* DyLa$_2$Tl$_3$Se$_6$ [C2/m, No. 12]: r²SCAN+rVV10 shifted to the HSE06 gap refractive index at long wavelengths 2.68, electronic permittivity 7.19, refractive index at 589 nm 2.93, birefringence at long wavelengths 0.036, birefringence at 589 nm 0.048, onset of direct absorption at 1 per μm 2.87 eV
* MnMgTeO$_6$ [P-31c, No. 163]: r²SCAN+U shifted to the HSE06 gap refractive index at long wavelengths 2.07, electronic permittivity 4.29, refractive index at 589 nm 2.14, birefringence at long wavelengths 0.180, birefringence at 589 nm 0.204, Abbe number 22
* InScMnTe$_3$ [Cmcm, No. 63]: r²SCAN+rVV10 shifted to the HSE06 gap refractive index at long wavelengths 3.37, electronic permittivity 11.4, refractive index at 589 nm 4.53, birefringence at long wavelengths 0.106, birefringence at 589 nm 0.284, onset of direct absorption at 1 per μm 1.51 eV
* PaMgRb$_2$Se$_4$ [P2/m, No. 10]: r²SCAN+rVV10 shifted to the HSE06 gap refractive index at long wavelengths 2.17, electronic permittivity 4.71, refractive index at 589 nm 2.29, birefringence at long wavelengths 0.104, birefringence at 589 nm 0.169, onset of direct absorption at 1 per μm 2.49 eV
* Ba$_3$Se$_4$I$_2$ [C2/c, No. 15]: r²SCAN+rVV10 shifted to the HSE06 gap refractive index at long wavelengths 2.25, electronic permittivity 5.05, refractive index at 589 nm 2.40, birefringence at long wavelengths 0.205, birefringence at 589 nm 0.333, onset of direct absorption at 1 per μm 2.71 eV
* RbSbOSe [Cc, No. 9]: r²SCAN+rVV10 shifted to the HSE06 gap refractive index at long wavelengths 2.19, electronic permittivity 4.77, refractive index at 589 nm 2.34, birefringence at long wavelengths 0.230, birefringence at 589 nm 0.326, Abbe number 8.7
* MgPb$_2$Cs$_3$F$_9$ [P-3m1, No. 164]: r²SCAN shifted to the HSE06 gap with spin–orbit coupling refractive index at long wavelengths 1.67, electronic permittivity 2.79, refractive index at 589 nm 1.70, birefringence at long wavelengths 0.007, birefringence at 589 nm 0.008, Abbe number 33
* ZnSr$_2$SbN [P2$_1$/m, No. 11]: r²SCAN+rVV10 shifted to the HSE06 gap refractive index at long wavelengths 2.82, electronic permittivity 7.97, refractive index at 589 nm 3.43, birefringence at long wavelengths 0.425, birefringence at 589 nm 0.881, onset of direct absorption at 1 per μm 1.91 eV
* Ba$_2$H$_3$F [Pmc2$_1$, No. 26]: r²SCAN shifted to the HSE06 gap refractive index at long wavelengths 1.84, electronic permittivity 3.39, refractive index at 589 nm 1.89, birefringence at long wavelengths 0.032, birefringence at 589 nm 0.038, Abbe number 24
* Cs<sub>4</sub>P<sub>2</sub>Zn [R-3m]: r²SCAN+rVV10 shifted to the HSE06 gap refractive index at long wavelengths 2.26, electronic permittivity 5.10, refractive index at 589 nm 2.66, birefringence at long wavelengths 0.271, birefringence at 589 nm 0.463, onset of direct absorption at 1 per μm 2.23 eV
* Pb3SnTe4 [P4/mmm]: r²SCAN+rVV10 shifted to the HSE06 gap refractive index at long wavelengths 5.13, electronic permittivity 26.3, refractive index at 589 nm 6.93, birefringence at long wavelengths 0.030, birefringence at 589 nm 1.099, onset of direct absorption at 1 per μm 0.93 eV; vs observed: Sn0.25Pb0.75Te (alloy, Fm-3m): electronic permittivity 38 (film, 300 K, infrared reflectivity)
* Ba2Y(CO3)2F3 [Pbcn]: r²SCAN shifted to the HSE06 gap refractive index at long wavelengths 1.65, electronic permittivity 2.71, refractive index at 589 nm 1.66, birefringence at long wavelengths 0.054, birefringence at 589 nm 0.056, Abbe number 70
* PtVS4 [P1]: r²SCAN+rVV10 shifted to the HSE06 gap refractive index at long wavelengths 3.48, electronic permittivity 12.1, refractive index at 589 nm 3.94, birefringence at long wavelengths 0.856, birefringence at 589 nm 1.414, onset of direct absorption at 1 per μm 1.16 eV
* CaSbF$_5$ [Pbcm, No. 57]: r²SCAN shifted to the HSE06 gap refractive index at long wavelengths 1.64, electronic permittivity 2.69, refractive index at 589 nm 1.66, birefringence at long wavelengths 0.050, birefringence at 589 nm 0.052, Abbe number 45
* CoRbAsF$_6$ [P1, No. 1]: r²SCAN+U shifted to the HSE06 gap refractive index at long wavelengths 1.49, electronic permittivity 2.21, refractive index at 589 nm 1.50, birefringence at long wavelengths 0.034, birefringence at 589 nm 0.037, Abbe number 52
* monoclinic NaAsP2O8 [C2/m, No. 12]: r²SCAN shifted to the HSE06 gap refractive index at long wavelengths 1.66, electronic permittivity 2.77, refractive index at 589 nm 1.68, birefringence at long wavelengths 0.062, birefringence at 589 nm 0.070, Abbe number 52